NiTa2O6 [P42/mnm] by DFT-PBEsol -> energy of formation -2.40 eV/atom
ScAl3O6 [P-1] by DFT (r2SCAN) -> energy of formation -3.42 eV/atom
EuPO4 [P21/c] by hybrid DFT (HSE06) -> energy of formation -2.86 eV/atom; vs experimental value: formation enthalpy -1870 kJ/mol (powder, 298 K, oxide melt solution calorimetry)
CrCo7 [P4/mmm] by DFT (r2SCAN) (remark: doubtful) -> energy of formation 0.12 eV/atom
HfTeSe [P3m1] by r²SCAN+D4 -> energy of formation -1.26 eV/atom
LaNi2Al5 [Immm] by DFT (r2SCAN) -> energy of formation -0.64 eV/atom
TiMo11 [Cmmm] by DFT (r2SCAN) -> energy of formation -0.06 eV/atom
NaSr3PbB3N6 [R-3m] by DFT (r2SCAN) -> energy of formation -0.99 eV/atom
W2AlGaSe8 [Cm] by DFT (LDA) -> energy of formation -0.41 eV/atom
CsAs4F13 [I-4] by DFT (r2SCAN) -> energy of formation -2.40 eV/atom
L12 Cu3Al by DFT (r2SCAN) -> energy of formation -0.19 eV/atom; vs experimental value: Cu3Al (phase not stated): formation enthalpy -16.8 kcal/mol (298 K)
Co3BeSi2 [Cmmm] by DFT (r2SCAN) -> energy of formation -0.42 eV/atom
CuN3 [I41/a] by DFT-PBE -> energy of formation 0.59 eV/atom; vs experimental value: formation enthalpy 66.7 kcal/mol, or 0.723 eV/atom (298 K)
SrCuIn2Ge [I4mm] by DFT-PBEsol -> energy of formation -0.37 eV/atom
Mn5Ga2O8 [I-42m] by r²SCAN+U -> energy of formation -1.95 eV/atom
SnGe3Si6 [R3m] by vdW-DF3-opt2 (remark: doubtful: it includes the strain energy of another functional's geometry) -> energy of formation 0.07 eV/atom
AgAuS3 [P21/c] by DFT (r2SCAN) -> energy of formation 0.00 eV/atom
CsGdOs4Si2As2 [P4/mmm] by DFT (r2SCAN) -> energy of formation -0.49 eV/atom
CsCl-type RbBr by r²SCAN+rVV10 -> energy of formation -1.99 eV/atom; vs experimental value: RbBr (Fm-3m): formation enthalpy -389.2 kJ/mol (298 K, thermochemical table)
Ba4LiCu2AgAs4 [Cm] by PET-MAD-S 1.6 (machine-learned potential) -> energy of formation -0.91 eV/atom
Ag3Sn0.75Sb0.25 [Pmmn], disordered solid solution by DFT (r2SCAN) -> energy of formation 0.02 eV/atom
Ca2Rh [Fm-3m] by hybrid DFT (HSE06) -> energy of formation -0.27 eV/atom
PtCu4Ag [P-1] by DFT (r2SCAN) -> energy of formation -0.02 eV/atom
Fe2Co8Ni [C2/m] by DFT (r2SCAN) -> energy of formation 0.01 eV/atom
Ta3Pd [Cmmm] by SCAN (remark: doubtful: it includes the strain energy of another functional's geometry) -> energy of formation -0.17 eV/atom
SbF3 [Ama2] by MACE-MPA-0 (a learned potential that was trained on PBE), at its own relaxed structure and not DFT's -> energy of formation -2.35 eV/atom; vs experimental value: formation enthalpy -915.5 kJ/mol (orthorhombic, 298 K)
LaTi0.75Rh0.25O3 [Pnma], disordered solid solution by r²SCAN+U -> energy of formation -3.32 eV/atom
Ge0.75Zn0.25Se [Pnma], disordered solid solution by r²SCAN+rVV10 -> energy of formation -0.27 eV/atom
Al7P2As3N2 [R3m] by DFT-PBEsol -> energy of formation -0.45 eV/atom
W2BC2 [Imm2] by DFT-PBEsol -> energy of formation 0.39 eV/atom
YHSe2 [Pmn21] by r²SCAN+D3(BJ) -> energy of formation -1.38 eV/atom
LuNi0.25Cr0.75O3 [Pnma], disordered solid solution by r²SCAN+U -> energy of formation -3.02 eV/atom